First-principles data

[r2SCAN+rVV10] monoclinic Ba2SnI6 [#12]: formation energy = -1.79 eV atom⁻¹
[r2SCAN+rVV10] monoclinic C18H8O2S2 [#14]: NN C–H separation = 1.08 Å, NN C–O separation = 1.23 Å, shortest C–C distance = 1.37 Å, NN C–S separation = 1.69 Å
[HSE06+D3] rhombohedral CdGaPS [#160]: formation energy = -0.59 eV atom⁻¹
[r2SCAN+U+rVV10 shifted to the HSE06 gap] hexagonal RbVBr3 [#185]: direct absorption onset at α = 1 μm⁻¹ = 4.22 eV, calculated absorption onset relative to the band gap = 0.12 eV, direct absorption onset at α = 10 μm⁻¹ = 5.15 eV, optical absorption coefficient for vertical transitions at a wavelength of 589 nm = 0.00 per μm, ideal solar cell efficiency for a 0.5 μm thick absorber with direct absorption only = 0.0 %
[PET-OMat-S (machine-learned potential)] Ta2Pd4Ag3 [C2/m]: polycrystalline shear modulus in the Voigt-Reuss-Hill approximation = 61.00 GPa, E_VRH = 163.2 GPa, Voigt-Reuss-Hill Poisson ratio ν_VRH = 0.337, polycrystalline longitudinal sound velocity = 4.436 km/s, aggregate shear-wave velocity VS = 2.198 km/s, ΘD (elastic) = 290.1 K
[r2SCAN] rock-salt rubidium fluoride [#225]: energy above hull (E_hull) = 0.0 meV atom⁻¹, cohesive energy per atom = 3.68 eV atom⁻¹, mass per unit volume = 3.88 g/cm3; vs observed: cohesive energy = 3.8 eV per atom (NaCl structure), density = 3.843 g/cm³ (rock salt, 300 K, X-ray density)
[r2SCAN+U] triclinic FeV4O12 [#1]: volume per atom = 13.9 A^3/atom
[HSE06] tetragonal Fr2NiBr5 [#107]: calculated minimum direct band gap = 1.06 eV
[r2SCAN+rVV10] monoclinic Tl3IBrF [#11]: energy above hull (E_hull) = 11 meV atom⁻¹, cohesive energy per atom = 2.99 eV atom⁻¹, mass per unit volume = 7.50 g/cm3, formation energy E_f calculated with spin–orbit coupling (SOC) = -1.094 eV atom⁻¹
[HSE06 with spin-orbit coupling where it matters, over all directions] triclinic PtSi3P2 [#1]: average electron effective mass = 0.26 m_e
[a dielectric-dependent hybrid with spin–orbit coupling] Y0.5Bi0.5LuO3/SrZrO3 on Y0.5Bi0.5LuO3(001) (remark: this method failed a lab check: barrier for electrons): conduction band discontinuity ΔEc (positive if higher in the second layer) = 0.442 eV
[r2SCAN] tetragonal Ba2ZnN2 [#139]: electron Fröhlich coupling constant = 2.37, polaron binding energy E_pol (electron) = 90 meV, polaronic electron mass = 1.2 m_e, average ħω_LO = 37 meV
[r2SCAN+rVV10] P63/mmc Ti(10-10) on P21/c ZrO2(110): shortest interfacial contact distance = 2.06 Å, interfacial dipole energy = 0.88 eV
[r2SCAN+U shifted to the HSE06 gap] monoclinic Li2HgNiF6 [#14]: direct absorption onset at α = 1 μm⁻¹ = 4.68 eV, calculated absorption onset relative to the band gap = 0.92 eV, direct absorption onset at α = 10 μm⁻¹ = 5.40 eV, optical absorption coefficient for vertical transitions at a wavelength of 589 nm = 0.00 per μm, ideal solar cell efficiency for a 0.5 μm thick absorber with direct absorption only = 0.0 %
[PBEsol] orthorhombic lead tetroxide [#55], Br on the Pb site (Br_Pb) (site 2 of 2), substituted fraction x = 1/12: ΔE_sub = 3.09 eV
[r2SCAN] tetragonal Ni2Pd2Pt5 [#139]: volume per atom = 14.3 A^3/atom
[r2SCAN] tetragonal V2IrPd [#123]: largest on-site spin moment (sphere-integrated) = 0.69 μ_B, mean spin splitting ⟨ΔEs⟩ of the filled bands (topmost 1 eV) = 0.093 eV, average spin splitting in the lowest 1 eV of unoccupied states = 0.11 eV, maximal spin polarization P of the charge current = 9 %, energy by which the best altermagnetic configuration is favored over the best non-altermagnetic one = 4.4 meV per magnetic atom
[HSE06] MnV3O8 [C2]: calculated energy gap = 2.22 eV
[r2SCAN+rVV10] orthorhombic ZnMoTeO6(013) slab [#18], terminated by half a layer of O, with half a layer of Te, O (out of ZnO2), half a layer of O, Mo, O, O, half a layer of O, ZnO (out of ZnO2), half a layer of Te, ZnO2, half a layer of O and Mo beneath: γ_surf = 0.56 J/m²
[r2SCAN+U and HSE06] orthorhombic Mg3Co2O7 [#36]: max. longitudinal piezo coefficient e = 0.58 C m⁻², longitudinal piezoelectric d constant maximised over direction = 2.5 pC/N, maximum shear piezoelectric charge constant = 2.9 pC/N, absolute value of the hydrostatic piezoelectric charge coefficient = 0.1 pC/N, piezoelectric voltage constant g33 maximized over crystal orientation = 17.4 mV m/N, largest squared electromechanical coupling coefficient for thickness vibration = 0.7 %
[r2SCAN+DMFT at 600 K with J = 0.9 eV and a fixed double counting] Zr2Mn3Si [P63/mmc], j: 0.9, double counting: fixed, bands: r2scan, kelvin: 600: DMFT magnetic-ion character of the band-edge states (lesser of the two edge values, 0 if there is no gap or a broad band defines it) = 0.00 %
[MACE-MPA-0+D3(BJ) (machine-learned potential)] thortveitite-type Sc2Ge2O7 [C2/m], +0.75% biaxial strain in the (100) plane: lowest ω_opt(Γ) (< 0 if imaginary) = -55.34 1/cm
[PBEsol] V5TaIr2 [P-4m2]: formation energy = -0.47 eV atom⁻¹
[r2SCAN] TaW3B4 [Pmm2]: absorption cross section per unit volume of a small sphere in water from 400 to 700 nm = 16 μm²/μm³, absorption cross section per unit volume of a small sphere in water from 700 to 1350 nm = 3.9 μm²/μm³
[r2SCAN] PtZn4 [I4/m]: electric field gradient (EFG) Vzz at zinc nuclei = 3.59 ×10²¹ V/m², Zn quadrupolar asymmetry parameter ηQ = 0.88, magnitude of the Zn quadrupole coupling constant = 10.6 MHz, Zn NQR frequency ν_NQR (highest line) = 2.86 MHz
[DD-r2SCANH] tetragonal In2GaAl2N5 [#119], neutral Al-on-In antisite (Al_In), 50 atoms per supercell: calculated largest eigenvalue gap in the neighborhood of the Fermi level = 2.659 eV, calculated energy gap between occupied and unoccupied states = 2.659 eV
[r2SCAN] CuGaGeS4 [I-4], at 600 K: cutoff frequency for 50% of the phonon heat transport = 48 1/cm, cutoff frequency for 90% of the phonon heat transport = 75 1/cm
[r2SCAN+rVV10] rhombohedral VPt2S6 [#148], ferromagnetic (10-11) planes stacked antiferromagnetically: volume per atom = 18.7 A^3/atom
[HSE06+BSE] Mg2GeO4 [Cmc21]: ground-state direct-exciton binding energy = 0.571 eV, optical gap (lowest bright exciton) = 4.785 eV, n_BSE(589 nm) = 1.861; vs observed: Mg2GeO4 (Fd-3m): refractive index = 1.769 (powder, at 589 nm, grain immersion in white light)
[r2SCAN+DMFT at 600 K with a fixed double counting] tetragonal FeCo4 [#87], double counting: fixed, bands: r2scan, kelvin: 600: resistivity change with the assumed scattering rate scaled by 0.1 = 33 %, paramagnetic DMFT electronic thermal conductivity at 600 K = 42.2 W/mK
[r2SCAN] Sr2AgAu [Amm2]: N(EF) = 0.61 per eV per atom
[r2SCAN+rVV10] triclinic MgAl2Te3Se [#1], 300 K: median mean free path of heat carriers = 88 nm, median group velocity of heat-carrying phonons = 2.0 km/s, median lifetime of heat-carrying phonons = 43 ps